First-principles data

Calculations on SrZnO2 in Pna2_1, #33 with r2SCAN yield an energy above hull of 87 meV/atom, a cohesive energy of 4.47 eV/atom and a density of 4.90 g/cm³.
With r²SCAN+rVV10, we obtain for a-AlMgZrOx (Al:Mg:Zr = 60:34:6) (remark: a learned potential made the glass) an electronic dielectric constant of 2.91 and a static dielectric constant of 10.2.
Calculations on LiMoS2 in P-1, #2 with r2SCAN yield an elastic constant (C44) of 73.1 GPa, an elastic constant (C55) of 38.7 GPa, an elastic constant (C66) of 48.3 GPa, an elastic constant (C14) of -0.3 GPa, an elastic constant (C15) of 3.8 GPa and an elastic constant (C16) of 0.5 GPa.
With PBEsol, we obtain for Cd2Zn6S5Se3 in P3m1 an energy of formation of -0.70 eV per atom.
With r²SCAN+rVV10, we obtain for Al2Si4O10(O2) in P-1, #2 a nearest neighbours (O–O) of 1.57 Å, a nearest neighbours (Si–O) of 1.61 Å and a nearest neighbours (Al–O) of 1.84 Å.
Calculations on AgLiZnTe2 in P3m1 with PBEsol yield an energy of formation of -0.37 eV per atom.
With r2SCAN, we obtain for CaScGa2 in Amm2, #38 a field gradient Vzz (Ca) of -1.33 ×10²¹ V/m², a field gradient's asymmetry (Ca) of 0.69, a quadrupole coupling size (Ca) of 1.31 MHz, a highest NQR line (Ca) of 0.267 MHz, a field gradient Vzz (Sc) of -1.00 ×10²¹ V/m² and a field gradient's asymmetry (Sc) of 0.59.
Calculations on CeCoPa2O8 in P2/m with r²SCAN+U yield an energy above hull of 23 meV/atom and a density of 8.61 g/cm³.
With r²SCAN with HSE06 band edges, we obtain for Si on Al's site in Al17O21N3 in P1 (site 1a at 0.65 0.66 0.68, in the growth that favours it most) (remark: further charges may be stable) a formation energy with Fermi level at valence band top (charge +1) of -2.16 eV and a formation energy with Fermi level at valence band top (charge -1) of 9.14 eV.
With HSE06 with spin–orbit coupling, we obtain for p-type conduction in Ca2NF in Fd-3m, #227 (remark: The holes are so heavy that they may hop rather than move in bands, which the calculation assumes) a Seebeck coefficient at 600 K (doping 1e+18 per cm³) of 900 μV/K, a Seebeck coefficient at 600 K (doping 1e+19 per cm³) of 701 μV/K, a Seebeck coefficient at 600 K (doping 1e+20 per cm³) of 503 μV/K and a Seebeck coefficient at 600 K (doping 1e+21 per cm³) of 304 μV/K.
Calculations on NbMnSb in F-43m, #216 with r2SCAN yield a net moment of 0.33 μB per atom.
Calculations on BaCoRhAs2 in I-4m2 with r2SCAN yield a resistivity times mean free path along worst axis of 37.7 ×10⁻¹⁶ Ω m².
Calculations on Ir2HfAl in I4/mmm, #139 with r2SCAN yield a field gradient's asymmetry (Hf) of 0.00, a field gradient Vzz (Al) of 0.40 ×10²¹ V/m² and a field gradient's asymmetry (Al) of 0.00.
Calculations on the (20-21) facet of V3C in P6_322, #182 with r2SCAN yield a work function of 3.74 eV.
Calculations on TlSc4Se3 in P6_3/mmc, #194 with r²SCAN with the coupling to phonons yield a Sommerfeld coefficient γ in r2SCAN of 20.39 mJ/(mol K²).
Calculations on Cd3(SeO3)2(SeO4) in P21 with r2SCAN yield a bulk modulus of 52 GPa.
Calculations on LaPd8Cu4 in I4/mmm, #139 with r2SCAN yield a volume of 15.2 Å³ per atom.
With r2SCAN, we obtain for zircon-type TmPO4 a distance to the next valence band of 0.07 eV.
With r²SCAN+rVV10 with HSE06 band edges, we obtain for F-43m AlSb(110) on I-42d CuGaSe2(110), fit 2 a valence offset (film less substrate) of 0.0432 eV and a conduction offset (film less substrate) of 0.234 eV.
Calculations on Na2S2O7 in P-1 with r2SCAN yield a highest phonon frequency of 1347 cm-1, a highest longitudinal phonon frequency at gamma of 1347 cm-1, a mean phonon frequency of 478 cm-1, a Debye temperature of the mean phonon frequency of 918 K, a widest phonon gap of 207 cm-1 and a zero point energy of 89.0 meV/atom.
Calculations on Na2SrI4 in Imma, #74 with r²SCAN+rVV10 yield a nearest neighbours (Na–I) of 3.01 Å and a nearest neighbours (Sr–I) of 3.25 Å.
With MS2, Reuss's bound, as under hydrostatic pressure, we obtain for eitelite Na2Mg(CO3)2 a bulk modulus of 71 GPa. Experimentally, Na2Mg(CO3)2 (R-3) has a bulk modulus of 68.6 GPa (single crystal, synchrotron single-crystal XRD in a diamond-anvil cell).
Calculations on C5HN9O4 in P21/c with r²SCAN+rVV10 yield a field gradient Vzz (H) of 2.17 ×10²¹ V/m², a field gradient's asymmetry (H) of 0.23, a quadrupole coupling size (H) of 0.150 MHz and a highest NQR line (H) of 0.121 MHz.
With r²SCAN+rVV10, we obtain for C15H13FN2O in P2_1, #4 an energy of formation of -0.14 eV per atom.